Formula & Space group & experimental value & Theory & Remark & Bulk-to-shear modulus ratio & Longitudinal sound velocity v$_L$ [km/s] & Sound velocity v$_T$ (shear mode) [km/s] & Mean sound velocity v$_m$ [km/s] & Θ$_D$ [K] & Minimum lattice thermal conductivity [W/mK] \\
\hline
C$_6$H$_6$OS$_4$ & No. 9 & - & r2SCAN+rVV10 & - & 2.49 & 3.23 & 1.65 & 1.85 & 237 & 0.67 \\
Cs2NaMnF6 & C2/m & - & r2SCAN+U & - & 2.06 & 3.75 & 2.03 & 2.27 & 262 & 0.65 \\
AuCN & No. 183 & - & r2SCAN+rVV10 & - & 2.14 & 3.70 & 1.98 & 2.21 & 260 & 0.67 \\
La$_3$RuGa$_3$Ge$_2$ & No. 189 & - & r2SCAN & metallic, and in good metals electrons carry most of the heat & 1.83 & 4.23 & 2.38 & 2.64 & 279 & 0.63 \\
Hf$_3$Co$_8$Pd & No. 160 & - & r2SCAN & metallic, and in good metals electrons carry most of the heat & 3.07 & 4.75 & 2.26 & 2.54 & 320 & 0.92 \\
CsMnP & No. 129 & - & r2SCAN+rVV10 & - & 1.16 & 3.41 & 2.16 & 2.37 & 237 & 0.49 \\
La$_2$Ni$_5$Ir$_5$ & No. 47 & - & r2SCAN & metallic, and in good metals electrons carry most of the heat & 2.37 & 4.84 & 2.52 & 2.82 & 334 & 0.87 \\
BaZrO$_3$ & No. 140 & BaZrO3 (Pm-3m): Debye temperature = 544 K (from elastic constants, ultrasonic pulse echo) & r2SCAN & - & 1.63 & 6.85 & 3.98 & 4.41 & 534 & 1.4 \\
Zn2AlAsO6 & C2/c & - & r2SCAN & - & 2.61 & 7.13 & 3.59 & 4.02 & 554 & 1.7 \\
Cu$_2$ScGaO$_4$ & No. 164 & - & r2SCAN & - & 2.94 & 6.55 & 3.17 & 3.56 & 465 & 1.4 \\
Sc$_3$Ru$_3$Ge$_2$B & No. 189 & - & r2SCAN & metallic, and in good metals electrons carry most of the heat & 1.65 & 6.34 & 3.67 & 4.07 & 493 & 1.3 \\
YHfIrO$_6$ & No. 163 & - & r2SCAN & - & 2.41 & 5.62 & 2.91 & 3.26 & 413 & 1.2 \\
CrRh6Pt & P4/mmm & - & r2SCAN & metallic, and in good metals electrons carry most of the heat & 1.72 & 5.85 & 3.35 & 3.72 & 461 & 1.2 \\
Ti$_5$Ru$_4$Au & No. 123 & - & r2SCAN & metallic, and in good metals electrons carry most of the heat & 2.30 & 5.92 & 3.10 & 3.47 & 419 & 1.1 \\
Zr$_2$Co$_6$B & No. 225 & - & r2SCAN & metallic, and in good metals electrons carry most of the heat & 2.32 & 6.22 & 3.26 & 3.64 & 476 & 1.4 \\
Cs$_4$RuO$_4$ & No. 12 & - & r2SCAN+rVV10 & - & 2.44 & 3.03 & 1.56 & 1.75 & 181 & 0.41 \\
BaMn(CO$_3$)F$_2$ & No. 176 & - & r2SCAN+U & - & 2.02 & 4.86 & 2.65 & 2.96 & 376 & 1.0 \\
IrPt$_6$Cu & No. 139 & - & r2SCAN & metallic, and in good metals electrons carry most of the heat & 3.12 & 4.37 & 2.07 & 2.33 & 283 & 0.79 \\
C14H14CdO8 & P-1 & - & r2SCAN+rVV10 & - & 2.55 & 4.19 & 2.13 & 2.38 & 339 & 1.1 \\
Tl3NbS4 & I-43m & - & r2SCAN+rVV10 & - & 4.07 & 2.43 & 1.05 & 1.18 & 116 & 0.27 \\
Cs$_3$Mn$_2$H$_9$ & No. 194 & - & r2SCAN & - & 1.91 & 2.62 & 1.45 & 1.62 & 178 & 0.42 \\
ordered Zr$_{0.5}$Ti$_{0.5}$Sb$_{0.5}$P$_{0.5}$ & No. 187 & - & r2SCAN & metallic, and in good metals electrons carry most of the heat & 1.62 & 5.96 & 3.47 & 3.85 & 425 & 0.99 \\
HfVO$_4$F & No. 12 & - & r2SCAN & - & 3.28 & 5.85 & 2.72 & 3.07 & 386 & 1.1 \\
Ti$_2$IrPt & No. 123 & - & r2SCAN & metallic, and in good metals electrons carry most of the heat & 2.46 & 5.12 & 2.63 & 2.94 & 354 & 0.94 \\